Simulation summary

With r2SCAN, we obtain for cubic Ir2Lu2O7 (Fd-3m, cubic) a bulk modulus of 226 GPa. Experimentally, it has a bulk modulus of 210.4 GPa (pyrochlore, powder, 300 K, high-pressure synchrotron XRD).

Calculations on Ga4NAs2Sb (I-4) with LDA yield a bulk modulus of 84 GPa.

Calculations on tetragonal Pd2GeSi (P4mm, tetragonal) with PBEsol yield a bulk modulus of 158 GPa.

With r2SCAN, we obtain for La4PdSn8 (Pmm2) a bulk modulus of 58 GPa.

Calculations on cubic Rb2SnCl6 (rubidium hexachlorostannate(IV)) (Fm-3m, cubic) with r2SCAN+rVV10 yield a bulk modulus of 18 GPa.

Calculations on monoclinic GaInMg8Li2O12 (C2/m, monoclinic) with r2SCAN+rVV10 yield a bulk modulus of 164 GPa.

Calculations on cubic Mn4Cu3SrO12 (Im-3, cubic) with r2SCAN+U yield a bulk modulus of 213 GPa.

With r2SCAN, we obtain for tetragonal SnBeAg2Te4 (I-42m, tetragonal) a bulk modulus of 46 GPa.